Simulation summary

geikielite (magnesium titanium trioxide) (MgTiO3) (R-3) / harmonic phonons in HSE06 (as a correction to r2SCAN's) / S_vib (298 K, HSE06): 73.5 J/(mol K) / heat capacity at 298 K in the harmonic approximation (HSE06): 90.5 J/(mol K) / HSE06 ratio of the top to the bottom of the first phonon gap (1 if gapless): 1 / highest zone-centre mode wavenumber from HSE06 neglecting LO/TO splitting: 727 1/cm / HSE06 most negative phonon frequency (0 if no imaginary modes): 0 1/cm / wavenumber of the lowest-lying q = 0 optical phonon at the HSE06 level (negative for an unstable mode): 224 1/cm [experiment: standard entropy = 74.56 J/(mol K) (298.15 K, low-temperature calorimetry), heat capacity = 91.88 J/(mol K) (298 K), highest zone-centre phonon = 714 cm⁻¹ (powder, 293 K, Raman spectroscopy)]
RhCu5Au4 (P4/mmm) / r2SCAN / energy above the convex hull: 29 meV/atom / cohesive energy (E_coh): 3.88 eV atom⁻¹ / DOS at the Fermi level: 0.46 per eV per atom / unrenormalized Sommerfeld coefficient γ0: 10.8 mJ/(mol K²) / mass density: 14.17 g/cm3 / formation energy per atom including spin-orbit coupling: -0.030 eV atom⁻¹
non-crystalline Zn0.49Sn0.29Al0.12Ga0.1O1.4 / r2SCAN+rVV10 (remark: a learned potential made the glass) / vibrational entropy at room temperature: 2.48 k_B per atom / ZPVE: 67.1 meV/atom
Sc4Pt3Au (R-3m) / r2SCAN / energy above the convex hull: 13 meV/atom / cohesive energy (E_coh): 5.76 eV atom⁻¹ / DOS at the Fermi level: 0.52 per eV per atom / unrenormalized Sommerfeld coefficient γ0: 9.76 mJ/(mol K²) / mass density: 11.02 g/cm3 / formation energy per atom including spin-orbit coupling: -1.180 eV atom⁻¹
ZrMoGe (Pnma) / PBEsol+DMFT / Sommerfeld coefficient γ: 4.077 mJ/(mol K²)
BaCa3Ir (P63/mmc) / r2SCAN / energy above the convex hull: 69 meV/atom / cohesive energy (E_coh): 3.28 eV atom⁻¹ / DOS at the Fermi level: 0.53 per eV per atom / unrenormalized Sommerfeld coefficient γ0: 6.20 mJ/(mol K²) / mass density: 3.90 g/cm3 / formation energy per atom including spin-orbit coupling: -0.181 eV atom⁻¹
La2FeRuSi2 (P-4m2) / r2SCAN / energy above the convex hull: 75 meV/atom / cohesive energy (E_coh): 5.32 eV atom⁻¹ / DOS at the Fermi level: 0.66 per eV per atom / unrenormalized Sommerfeld coefficient γ0: 9.36 mJ/(mol K²) / mass density: 6.52 g/cm3
CoCu2Al4 (R-3m) / PBEsol+DMFT / Sommerfeld coefficient γ: 12.880 mJ/(mol K²)